First-principles data

r2SCAN gives ordered Ga0.5Al0.5N (space group R3m, no. 160) (at 6 gigapascals) a cell parameter a of 3.108 Å, a lattice parameter c of 15.23 Å, a density of 4.876 g/cc, an average nearest-neighbor distance of 1.885 Å, a d_min(Al–first shell) of 1.865 Å and a maximum distance from Al to its first-shell neighbors of 1.888 Å. r2SCAN gives Hf2HgPt2Zn (space group C2/m, no. 12) a cell parameter a of 8.938 Å, a unit cell dimension b of 4.412 Å, a lattice parameter c of 5.463 Å, a density of 15.67 g/cc, an average nearest-neighbor distance of 2.715 Å and a conventional unit-cell parameter β of 94.51 degrees. In experiments on FeSO4 (Pnma), a = 8.704, b = 6.801, c = 4.787 Å (293 K, diffraction, on the paper's own axes). optB86b-vdW predicts that FeSO4 (space group Pnma) has a cell parameter a of 8.745 Å, a unit cell dimension b of 6.739 Å and a lattice parameter c of 4.802 Å. r2SCAN predicts that ordered Sn0.1Ge0.3Si0.6 (space group R3m, no. 160) (biaxially strained by +1.2% in the (0001) plane) has a cell parameter a of 4.022 Å, a lattice parameter c of 48.55 Å, a density of 3.700 g/cc, an average nearest-neighbor distance of 2.403 Å, a d_min(Si–first shell) of 2.347 Å and a maximum distance from Si to its first-shell neighbors of 2.521 Å. r2SCAN predicts that GaRh3 (space group Pm-3m, no. 221) has a cell parameter a of 3.806 Å, a density of 11.40 g/cc, an average nearest-neighbor distance of 2.691 Å and a shortest interatomic contact of 2.691 Å. r2SCAN gives ordered BaS0.2Se0.8 (space group Immm, no. 71) a cell parameter a of 4.666 Å, a unit cell dimension b of 6.607 Å, a lattice parameter c of 23.35 Å, a density of 4.773 g/cc, an average nearest-neighbor distance of 3.282 Å and a d_min(S–first shell) of 3.242 Å. As measured, unstrained SnS (orthorhombic, Pnma) has a density of 5.22 g/cm³ (298 K). r2SCAN predicts that TlI-type tin(II) sulfide (biaxially strained by -2% in the (010) plane) has a cell parameter a of 4.005 Å, a unit cell dimension b of 11.94 Å, a lattice parameter c of 4.007 Å, a density of 5.226 g/cc, an average nearest-neighbor distance of 2.587 Å and a d_min(Sn–first shell) of 2.587 Å. Experiment gives CaAl4O7 (C2/c) a = 12.886, b = 8.883, c = 5.442 Å (295 K, powder X-ray diffraction, on the paper's own axes). r2SCAN gives CaAl4O7 (space group C2/c) a cell parameter a of 12.86 Å, a unit cell dimension b of 8.876 Å and a lattice parameter c of 5.449 Å.